DFT results

Crystal; Space group; System; Theory; Calculated energy band gap [eV]; experiment
trigonal AlTiGeO8As; P31, #144; -; HSE; 5.71; -
trigonal Sc3YC2Se2; P3m1, #156; -; HSE; 0.19; -
orthorhombic Sr2Ba2SSe3; Pmmm, #47; -; HSE; 2.99; -
trigonal AlGa2N3; P3m1, #156; (0001) plane strained biaxially by -1%; PBE0; 4.58; AlGa2N3 (alloy, P63mc): band gap = 4.09 eV (film, photoluminescence peak)